r2SCAN+D3(BJ) run on triclinic Lu2IClBr4 (P1) (remark: without LO-TO splitting) finished: highest phonon wavenumber at q = 0 (without LO–TO splitting) = 241 1/cm
MACE-MPA-0+D3(BJ) (machine-learned potential) run on rhombohedral SrLaPSe (R3m) (remark: without LO-TO splitting) finished: highest phonon wavenumber at q = 0 (without LO–TO splitting) = 226 1/cm
PET-MAD-S 1.6 (machine-learned potential) run on tetragonal BeSe (P4_2/mnm), -1% uniaxial deformation along [001] (remark: without LO-TO splitting) finished: highest phonon wavenumber at q = 0 (without LO–TO splitting) = 572 1/cm; vs measured: BeSe (F-43m): highest zone-centre phonon = 501 cm⁻¹ (film, Raman scattering)
SOGGA11 run on trigonal Cs2Sn2PSb (P3m1) (remark: without LO-TO splitting) finished: highest phonon wavenumber at q = 0 (without LO–TO splitting) = 232 1/cm
LDA run on rhombohedral CdAlSbSe (R3m) (remark: without LO-TO splitting) finished: highest phonon wavenumber at q = 0 (without LO–TO splitting) = 343 1/cm
PET-OMat-S+D3(BJ) (machine-learned potential) run on hexagonal BCl3 (P6_3/m), at p = 3 GPa (remark: without LO-TO splitting) finished: highest phonon wavenumber at q = 0 (without LO–TO splitting) = 926 1/cm
HSE06 run on BaCaMg2 (P4/mmm), on the lattice of BaSrMg2 (remark: without LO-TO splitting) finished: highest phonon wavenumber at q = 0 (without LO–TO splitting) = 155 1/cm
r2SCAN run on LaAlF6 (Fm-3m) (remark: without LO-TO splitting) finished: highest phonon wavenumber at q = 0 (without LO–TO splitting) = 634 1/cm
PET-OMat-S (machine-learned potential) run on rhombohedral Ga5Al2As3Sb4 (R3m) (remark: without LO-TO splitting) finished: highest phonon wavenumber at q = 0 (without LO–TO splitting) = 352 1/cm
PET-MAD-S 1.6 (machine-learned potential) run on orthorhombic Ge2Sn4SiC (Amm2), +1.6% uniaxial deformation along [100] (remark: without LO-TO splitting) finished: highest phonon wavenumber at q = 0 (without LO–TO splitting) = 521 1/cm
vdW-DF2 run on tetragonal SrCa3S4 (P4/mmm), -0.75% uniaxial deformation along [110] (remark: without LO-TO splitting) finished: highest phonon wavenumber at q = 0 (without LO–TO splitting) = 277 1/cm
PET-MAD-S 1.6 (machine-learned potential) run on trigonal NbW3Ru2C3 (P3m1) (remark: without LO-TO splitting) finished: highest phonon wavenumber at q = 0 (without LO–TO splitting) = 623 1/cm
r2SCAN run on ScAlO3 perovskite (Pnma) (remark: without LO-TO splitting) finished: highest phonon wavenumber at q = 0 (without LO–TO splitting) = 728 1/cm
SevenNet-l3i5 (machine-learned potential) run on hexagonal Mn6BGe2 (P-62m) (remark: doubtful: it relaxed to a cell whose proportions differ from the given one's by over 8%; without LO-TO splitting) finished: highest phonon wavenumber at q = 0 (without LO–TO splitting) = 514 1/cm
LDA run on SrOBr (C2/m), at 6 GPa (remark: without LO-TO splitting) finished: highest phonon wavenumber at q = 0 (without LO–TO splitting) = 874 1/cm
PBEsol run on ZrTiPd (P4/nmm), +1.6% biaxial strain in the (001) plane (remark: without LO-TO splitting) finished: highest phonon wavenumber at q = 0 (without LO–TO splitting) = 287 1/cm
r2SCAN+rVV10 run on monoclinic PdAu2F8 (C2/m) (remark: has imaginary modes; without LO-TO splitting) finished: highest phonon wavenumber at q = 0 (without LO–TO splitting) = 551 1/cm
PBEsol run on CsRbTe2 (Pmc21), +2% biaxial strain in the (001) plane (remark: without LO-TO splitting) finished: highest phonon wavenumber at q = 0 (without LO–TO splitting) = 150 1/cm
PET-MAD-S 1.6 (machine-learned potential) run on monoclinic HgBeZn2S2Se2 (P2), under +1.5% shear between [001] and [010] (remark: without LO-TO splitting) finished: highest phonon wavenumber at q = 0 (without LO–TO splitting) = 483 1/cm
r2SCAN+D3(BJ) run on monoclinic ScBiSb2Se2Te4 (Pm), under biaxial strain of +1.5% in the (010) plane (remark: without LO-TO splitting) finished: highest phonon wavenumber at q = 0 (without LO–TO splitting) = 232 1/cm
GFN1-xTB (tight binding) run on cubic Pb3ZnSe4 (P-43m) (remark: without LO-TO splitting) finished: highest phonon wavenumber at q = 0 (without LO–TO splitting) = 158 1/cm
r2SCAN run on MgGeO3 ilmenite, under biaxial strain of +3% in the (10-10) plane (remark: without LO-TO splitting) finished: highest phonon wavenumber at q = 0 (without LO–TO splitting) = 689 1/cm; vs measured: unstrained MgGeO3 (R-3): highest zone-centre phonon = 722 cm⁻¹ (powder, Raman and infrared spectroscopy)
PBEsol run on tetragonal MgLiCuSnS4 (I-4) (remark: without LO-TO splitting) finished: highest phonon wavenumber at q = 0 (without LO–TO splitting) = 389 1/cm
r2SCAN+D3(BJ) run on trigonal HgB2C8P8 (P-3m1) (remark: without LO-TO splitting) finished: highest phonon wavenumber at q = 0 (without LO–TO splitting) = 1451 1/cm